Calculated properties

## Gd2HfO5 (Pnma)
r2SCAN results
bulk modulus divided by modulus of rigidity: 2.03
longitudinal wave velocity: 5.15 km s⁻¹
sound velocity v_T (shear mode): 2.81 km s⁻¹
mean sound velocity v_m: 3.13 km s⁻¹
θ_D: 381 K
minimum lattice thermal conductivity κ_min: 1.0 W/(m K)

## Sc2RuAl (P4/mmm)
r2SCAN results
Fermi-level density of states: 0.41 per eV per atom

## Li3Ni4SbO8 (C2/m), temperature: 300
Boltzmann equation in PET-OMat, on a structure that the potential relaxed and DFT didn't results
remark: without scattering by spins
b-axis lattice thermal conductivity at 300 K (machine-learned interatomic potential, phonon BTE): 3.61 W/(m K)
c-axis phonon thermal conductivity κ_ph at T = 300 K (Boltzmann transport equation, MLFF): 3.02 W/(m K)

## Ti3CrIr2 (P4/mmm)
r2SCAN results
average imaginary part of the interband relative permittivity (800–2500 nm): 40

## TaCu5 (P-62m), +1% uniaxial strain along [0001]
r2SCAN results
lattice parameter a: 4.478 Å
lattice parameter c: 4.389 Å
D_calc: 10.86 g/cm3
nearest-neighbor distance averaged over all atoms: 2.573 Å
shortest center-to-vertex distance in the Ta coordination polyhedron: 2.586 Å
longest Ta–X distance (X = first-shell neighbor): 2.670 Å

## VRh (Cmmm), (100) surface, terminated by half a layer of Rh, with V beneath
r2SCAN results
direction-averaged surface stress (tensile positive): 1.7 N/m

## MgMn4P2 (Cmmm)
r2SCAN results
real relative permittivity (n² − k²) at 633 nm: 6.2
imaginary part of the relative permittivity at 633 nm: 20

## Ti3Ir4Al8 (Fm-3m)
r2SCAN results
Fermi-level density of states: 0.33 per eV per atom

## Ba3SmInS6 (R-3c)
r²SCAN+rVV10 results
shortest In–S distance: 2.64 Å
shortest Sm–S distance: 2.81 Å
shortest Ba–S distance: 3.16 Å

## ZrWSi (Ima2)
PET-MAD-S 1.6 (machine-learned potential) results
compression modulus: 175 GPa

## La2Sn2S3OCl2 (Pm), on the lattice of La2Pb2S3OCl2
HSE06 results
calculated E_gap: 1.96 eV

## La3Mg2In3 (Immm)
r2SCAN results
mean Bader effective charge Q_B of La: 1.00 e
mean Bader effective charge Q_B of Mg: 1.03 e
mean Bader effective charge Q_B of In: -1.69 e

## SnAsN (P21/c)
r²SCAN+rVV10 results
volume: 25.1 Å3/atom

## CoIrAl2 (P4/mmm)
r2SCAN results
plasma energy ħω_p: 4.18 eV
Fermi velocity v_F (rms): 6.60 ×10⁵ m/s
ρ_0 × λ: 19.2 ×10⁻¹⁶ Ω m²
lowest plasma frequency ω_p: 3.46 eV
maximum plasma energy ħω_p: 4.49 eV
electrical resistivity times electron mean free path (ρ·λ) for transport along the best axis: 15.9 ×10⁻¹⁶ Ω m²

## orthorhombic BaSi2, +1.5% biaxial strain in the (010) plane
PBEsol results
volume: 28.6 Å3/atom
experiment: unstrained BaSi2 (Pnma): volume 29.03 Å³/atom (diffraction)

## La2Ir2Si2C (C2/m)
r2SCAN results
(ρλ)_max (worst transport axis): 34.0 ×10⁻¹⁶ Ω m²

## trigonal Ti6O(10-11)/orthorhombic TlF(100) interface
r²SCAN+rVV10 with HSE06 band edges results
remark: this method failed a lab check: a barrier's change between two metals on one substrate
Φ_Bn: 0.96 eV
Φ_Bp: 2.53 eV

## AlRu on amorphous Al2O3
r2SCAN results
remark: a learned potential made the glass
vacuum work function of the separated metal slab: 4.150 eV
ideal work of separation with unrelaxed surfaces: 1.891 J m⁻²

## Co5Ni3 (Cmmm), +2.25% uniaxial strain along [100]
PBEsol+DMFT results
highest long-lived on-site d-electron moment in the paramagnetic (PM) phase: 1.032 μB
largest instantaneous d-shell magnetic moment: 1.681 μB
mass enhancement m*/m: 2.611

## trigonal HfSe2(0001) deposited on hexagonal BN(0001)
r²SCAN+rVV10 with HSE06 band edges results
valence-band offset (film minus the substrate): 0.95 eV
conduction-band offset (film minus the substrate): -3.57 eV

## EuO (Fm-3m)
vdW-DF-cx results
single-crystal elastic constant C33: 239 GPa
single-crystal elastic constant C44: 56.2 GPa
single-crystal elastic constant C66: 56.2 GPa
experiment: C44 54 GPa (ultrasonic velocity)

## TlFeAlF6 (C2)
r²SCAN+U results
absolute value of the spin moment μ_S at the Fe site (SOC included): 3.50 μB
net spin moment μ_S from a spin-orbit calculation: 4.00 μB per formula unit

## CdHg2ZnTeS3 (Amm2), +6.75% shear strain between [010] and [001]
GAM results
E_strained − E_unstrained: 10.26 meV atom⁻¹
τ: 1.690 GPa

## YScIn2N4 (R-3m)
PBEsol results
lowest zone-centre optic mode frequency (negative when imaginary): 85.76 cm⁻¹
average ε_∞: 9.017
lattice thermal conductivity at 300 K, averaged over x, y and z: 8.446 W/(m K)
in-plane (⊥ c) lattice thermal conductivity at 300 K: 9.586 W/(m K)
κ_L,c(300 K): 6.166 W/(m K)
average lattice thermal conductivity of the isotopically pure crystal at 300 K: 8.453 W/(m K)

## Ti8Sn4ON3 (P-3m1)
r2SCAN results
(ρλ)_max (worst transport axis): 43.6 ×10⁻¹⁶ Ω m²

## Sn_Al or Sn_Ga at the AlN/GaN(0001) interface, 0.71×10¹⁴ per cm²
r2SCAN results
impurity segregation energy (interface minus bulk GaN): 0.27 eV
impurity segregation energy (interface minus bulk AlN): -0.11 eV

## SiNF (Pmn2_1), (010) surface, F-terminated, with Si beneath, from the bulk band edges
r²SCAN+rVV10 results
E_vac − E_VBM: 8.49 eV

## Pd8ZnSe2 (Cm)
r2SCAN results
mean Bader effective charge Q_B of Pd: -0.05 e
mean Bader effective charge Q_B of Zn: 0.54 e
mean Bader effective charge Q_B of Se: -0.08 e

## Ca2CuZn3 (R-3m)
r2SCAN results
electronic DOS in a window of about ±0.2 eV centered on the Fermi energy: 0.502 states/eV per atom
isotropically averaged Drude plasma energy: 5.834 eV
Drude ħω_p (ab-plane component): 6.105 eV
Drude plasma frequency for light polarized along c: 5.249 eV
product of resistivity and electron mean free path, averaged over directions: 11.35 10⁻¹⁶ Ω m²
basal-plane ρλ: 10.25 10⁻¹⁶ Ω m²

## CsInBiH (P3m1)
vdW-DF-cx results
remark: doubtful: it includes the strain energy of another functional's geometry
formation energy per atom: -0.35 eV/atom

## Sc2IrGa (Fm-3m)
r2SCAN results
mean Bader effective charge Q_B of Sc: 1.56 e
mean Bader effective charge Q_B of Ir: -2.30 e
mean Bader effective charge Q_B of Ga: -0.82 e

## amorphous Sb31As13Se56
r²SCAN+rVV10 results
remark: a learned potential made the glass
optical dielectric constant: 10.6
static dielectric constant: 26.8